First-principles data

At the PET-OMat-S (machine-learned potential) level, Ni8Ga (space group I4/mmm, no. 139) shows a bulk modulus of 195 GPa.
According to r2SCAN+rVV10, (ClO2)BF4 (space group Cc, no. 9) has a bulk modulus of 19 GPa.
According to r2SCAN+rVV10, CaY2S4 (space group I-4m2, no. 119) has a bulk modulus of 66 GPa.
According to r2SCAN+U, CrGeNbO6 (space group P42nm, no. 102) has a bulk modulus of 233 GPa.
According to SCAN, cubic PbF2 has a bulk modulus of 81 GPa. As measured, it has a bulk modulus of 63 GPa (at 296 K, from adiabatic elastic data).
According to DFT-r2SCAN, Ni6Zn2B (space group Fm-3m, no. 225) has a bulk modulus of 197 GPa.
At the DFT-r2SCAN level, FeNi6Zn (space group P4/mmm, no. 123) shows a bulk modulus of 201 GPa.
According to DFT-r2SCAN, Cs2SiB4O9 (space group C2, no. 5) has a bulk modulus of 41 GPa.
According to EAM (force field), FePt5 (space group C2/m) has a bulk modulus of 275 GPa.
At the DFT-r2SCAN level, CaSc2S4 (space group Cmcm, no. 63) shows a bulk modulus of 78 GPa.
At the DFT-r2SCAN level, Ti6Fe5Ru (space group Immm, no. 71) shows a bulk modulus of 209 GPa.
According to DFT-r2SCAN, AgCrS2 (space group R3m, no. 160) has a bulk modulus of 84 GPa.
According to MACE-MPA-0 (machine-learned potential), Rh6MnCuGa8 (space group I4/mmm, no. 139) has a bulk modulus of 145 GPa.
At the PET-OMat-S (machine-learned potential) level, Zr2IrAu (space group Pmc21) shows a bulk modulus of 144 GPa.
According to DFT-r2SCAN, Yb2Ti2O7 (space group Fd-3m) has a bulk modulus of 203 GPa. When it is measured, the bulk modulus is 219 GPa (high-pressure X-ray diffraction).
According to DFT-r2SCAN, Y12Ni6Pb (space group Im-3, no. 204) has a bulk modulus of 60 GPa.
According to r2SCAN+rVV10, YInO3 (space group P63cm, no. 185) has a bulk modulus of 162 GPa.
According to r2SCAN+rVV10, Dy4Mg2HfZrO12 (space group P-1, no. 2) has a bulk modulus of 169 GPa.
According to DFT-r2SCAN, Ba3ZnO4 (space group R-3c, no. 167) has a bulk modulus of 77 GPa.
According to DFT-r2SCAN, TiVGa2 (space group P4/mmm) has a bulk modulus of 122 GPa.
At the r2SCAN+rVV10 level, Gd2W4O15 (space group P21/c, no. 14) shows a bulk modulus of 49 GPa.
At the DFT-r2SCAN level, MgZnSe2 (space group I-42d) shows a bulk modulus of 57 GPa.
According to DFT-PBEsol, HgPb2Br4 (space group C2/m) has a bulk modulus of 10 GPa.
According to PET-MAD-S 1.6 (machine-learned potential), CaCuAsF (space group P4/nmm, no. 129) has a bulk modulus of 72 GPa.